Cu3P2H2O9 (C2/c, 128 atoms per cell, diffraction) by measurement -> unit cell volume 1320 Å³